First-principles data

At the HSE06 hybrid DFT level, substitutional Cl on the O site (ClO) in Zn2SnO4 (Cmmm, no. 65) (Wyckoff position 4g (0.25, 0, 0)) shows an E(+/0) - E_VBM of 2.47 eV and an E_CBM - E(+/0) of 0.01 eV. According to MACE-MPA-0 (machine-learned potential), TiNiGe (Pnma, no. 62) (-1% [010] uniaxial strain) (remark: without LO-TO splitting) has an ω_max(Γ) of 285 1/cm. According to r2SCAN with HSE06 band edges, C on P's site in chalcopyrite ZnSiP2 (I-42d) has an E(0/-) - E_VBM of 0.04 eV and an E_CBM - E(0/-) of 1.94 eV. At the r2SCAN + spin-orbit coupling level, electrons in ScSeS (P-1) (remark: The undoped crystal's own electrons and holes change the coefficient by 10 μV/K or more up to 10¹⁸ per cm³ at 900 K, and the second set's often at heavier doping and lower temperature too. Those values hang on the gap, and on giving electrons and holes the same relaxation time. r2SCAN usually makes a gap too narrow. HSE06 gives these bands a gap of 1.94 eV) shows a S (900 K, doping 1e+18 cm⁻³) of -717 μV K⁻¹, a S (900 K, doping 1e+19 cm⁻³) of -531 μV K⁻¹, a S (900 K, doping 1e+20 cm⁻³) of -332 μV K⁻¹ and a S (900 K, doping 1e+21 cm⁻³) of -130 μV K⁻¹. According to r2SCAN meta-GGA, a (100)-oriented surface of Pd5In3 (Pbam, no. 55) (outermost layer Pd, subsurface In) has an isotropic surface stress f (tensile positive) of 0.9 N/m. According to r2SCAN meta-GGA, ScMgPd2Al2 (P-3m1, no. 164) has a colour parameter L* of 75, an a* of 11, a color parameter b* of 4 and a chroma in the CIE L*a*b* colour space of 11. According to r2SCAN+U, LiPbNpBr6 (P-31c, no. 163) has a Np magnetic moment of 3.77 μ_B. At the r2SCAN meta-GGA level, PaIrAl5 (P4/mmm, no. 123) shows a colour parameter L* of 79, an a* of 3, a color parameter b* of 2 and a chroma in the CIE L*a*b* colour space of 3. According to PET-MAD-S 1.6+D3(BJ) (machine-learned potential), Sn2TiS4Se2 (P3m1, no. 156) has a Hill shear modulus of 23.21 GPa, an aggregate Young's modulus Y (VRH) of 58.13 GPa, a C11 of 124.6 GPa, a C12 of 36.09 GPa, a C13 of 12.28 GPa and a C33 of 41.09 GPa. At the r2SCAN+U level, Cr3Ti3Nb2O16 (P1) shows a μ_0M_s of 0.34 T. According to r2SCAN+rVV10, AgAlO2(10-10) (P63/mmc) on a BaSnO3(100) (Pm-3m) substrate, coincidence cell 2 has an ideal work of separation of 0.993 J m-2, a minimum distance across the interface d_min of 2.03 Å and an interface dipole barrier of 0.494 eV. According to r2SCAN shifted to the HSE06 gap + spin-orbit coupling, NaBiCd2O4 (I-4m2, no. 119) has a calculated absorption onset energy minus bandgap of 0.00 eV, an E_onset (direct absorption, α = 10/μm) of 2.51 eV, a coefficient of direct absorption for 589 nm light of 7.2 per μm and an ideal solar cell efficiency η (thickness L = 0.5 μm, direct absorption) of 24.7 %. According to r2SCAN meta-GGA, Ti5Mn7 (P-3m1, no. 164) (spin-restricted) has a bulk modulus of 215 GPa. At the r2SCAN+rVV10 level, BiPdTe (Pmn21) shows an electron occupation of the 5s subshell per tellurium atom of 1.8, an occupied Te 5s band center relative to the Fermi level of -11.73 eV, an electron occupation of the 5p subshell per tellurium atom of 4.2 and an occupied Te 5p band center relative to the Fermi level of -3.42 eV. At the r2SCAN meta-GGA level, Nb4VS8 (P63/mmc) shows a niobium 4d density of states at the Fermi energy per eV per niobium atom of 0.81, a vanadium 3d density of states at the Fermi energy per eV per vanadium atom of 0.34 and a sulfur 3p density of states at the Fermi energy per eV per sulfur atom of 0.11. According to r2SCAN+rVV10, C13H16AgClN2 (P-1, no. 2) has an energy spacing of the two uppermost valence bands of 0.32 eV. At the r2SCAN+rVV10 with HSE06 band edges level, Amm2 BaTiO3(010) on I-42d CuInS2(110) shows a VBO (film − the substrate) of -2.44 eV and a CBO (film − the substrate) of -0.113 eV. At the r2SCAN+rVV10 level, C14H8Cl2FeN5S2 (P-1, no. 2) shows a convex hull distance ΔE_hull of 272 meV/atom, a cohesive energy of 5.18 eV/atom and a crystal density of 1.78 g/cc. At the r2SCAN meta-GGA level, β-Y2NCl3 (temp. 300 K) shows a phonon thermal conductivity (κ_ph) of 4.0 W m⁻¹ K⁻¹, a κ_lat without phonon-isotope scattering of 4.1 W m⁻¹ K⁻¹, a lattice thermal conductivity κ_L for 100 nm grains of 3.0 W m⁻¹ K⁻¹, a lattice contribution to the thermal diffusivity of 2.5 mm²/s, a C_V of 1.60 MJ/(m³ K) and a C_v-weighted anharmonic phonon linewidth as % of frequency of 1.7. At the r2SCAN+U level, Ga2TiF8 (C2/m) shows a clamped-ion dielectric permittivity ε(∞) of 2.96, an ε_0 − ε_∞ of 10.0, an optical refractive index of 1.72, a birefringence Δn of 0.200, a normal-incidence reflectance below the band gap of 0.070 and an optical polarizability of 13.8 Å³ per formula unit. In the lab, MgCN2 (R-3m) shows a = 3.273, c = 14.128 Å (powder X-ray diffraction). At the HSE06 hybrid DFT level, MgCN2 (R-3m, no. 166) shows a lattice parameter a of 3.270 Å, a c-axis length of 14.10 Å, a crystal density of 2.454 g/cc and a nearest-neighbor distance averaged over all atoms of 1.466 Å. At the r2SCAN+rVV10 level, K6SnI8 (Fm-3m, no. 225) shows an electron density-of-states effective mass of 1.8 m₀, an effective density of states in the conduction band at room temperature of 5.8e+19 cm^-3, an energy offset of the second conduction band from the first of 0.37 eV, an effective mass of holes of 3.1 m₀, an effective hole mass for density of states calculations of 7.7 m₀ and a VB effective density of states at room temperature of 5.4e+20 cm^-3. At the r2SCAN meta-GGA level, CaMg2Pd4Sn (R-3m, no. 166) shows a free-carrier plasma energy without interband screening of 5.56 eV, a smallest eigenvalue of the unscreened plasma frequency tensor of 4.76 eV, a lowest plasmon energy of 12.08 eV, a −ε_1/ε_2 at 633 nm of 0.57, an absorptance averaged over the solar spectrum in the opaque limit of 36 % and a daylight transmittance of a 10 nm film of 38 %. According to r2SCAN+rVV10, ordered GeTe0.875Se0.125 (R3m, no. 160) (temp. 300 K) has a cubic anharmonic force as a percentage of the harmonic force at classical thermal displacements of 22 and a 4ph percentage of the scattering rate of heat-carrying modes of 11.